We ran r²SCAN on the Fe-Co-Al compound FeCoAl$_5$ in #8 and found that its ρ$_{calc}$ is 4.18 g/cm³, its decomposition energy (negative if stable) is 53 meV per atom, its cohesive energy is 4.17 eV per atom and its total density of states (TDOS) at E$_F$ is 0.20 per eV per atom.
We ran Tersoff (force field) on 4H-germanium (started as P63/mmc) and found that its total energy per atom referenced to the hexagonal diamond (lonsdaleite) phase is 0.000 meV per atom.
When MnRhSb (C1_b half-Heusler, F-43m) is measured, the saturation moment per atom is 1.21 μB. We ran r²SCAN on the manganese rhodium antimonide MnRhSb in #129 (remark: the magnetic order is undecided) and found that its largest site-resolved magnetic moment is 4.12 μB, its magnetisation μ$_{0M}$ is 0.00 T, its absolute spin polarisation at the Fermi level is 0.0 % and its FM stabilisation energy against the most favourable competing order is -1 meV per magnetic atom.
We ran r2SCAN+rVV10 on Br$_3$NW in #26 and found that its decomposition energy (negative if stable) is 30 meV per atom.
We ran r2SCAN+D4 on Cu2Ga3Se4Br3 in Pm and found that its total magnetic moment per atom is 0.00 μB per atom.
In the lab, InN (F-43m) shows a highest zone-centre phonon of 457 cm⁻¹ (film, Raman scattering). When rock-salt InN in Fm-3m is calculated with PBEsol (remark: without LO-TO splitting), the top zone-centre optical mode is 277 cm⁻¹.
When ringwoodite (magnesium orthosilicate) (+0.8% biaxial strain in the (001) plane) is calculated with rigid-ion Morse (force field), the elastic strain energy is 1.195 meV per atom and the half-trace of the in-plane stress tensor (compression negative) is 2.432 GPa.
When tetragonal AuCl$_3$Cs perovskite is calculated with PBEsol, the stiffness matrix element C33 is 34.44 GPa, the stiffness matrix element C44 is 4.78 GPa, the Voigt-Reuss-Hill Poisson ratio ν$_{VRH}$ is 0.313, the longitudinal acoustic velocity (polycrystalline average) is 2.291 km s⁻¹, the transverse wave speed c$_T$ in a polycrystalline solid is 1.195 km s⁻¹ and the Debye characteristic temperature from elastic data is 129.5 K.